DFT results

1. TiHfCN in P3m1: PBEsol directionally averaged resistivity–mean free path product 12.39 10⁻¹⁶ Ω m², basal-plane ρλ 19.08 10⁻¹⁶ Ω m², ρλ along the c-axis 7.280 10⁻¹⁶ Ω m², Hill-averaged Poisson ratio 0.251, polycrystalline P-wave velocity 6.904 km s⁻¹, aggregate shear-wave velocity V_S 3.979 km s⁻¹ [experiment: TiHfCN (alloy, Fm-3m): Poisson's ratio 0.21 (sound velocity)]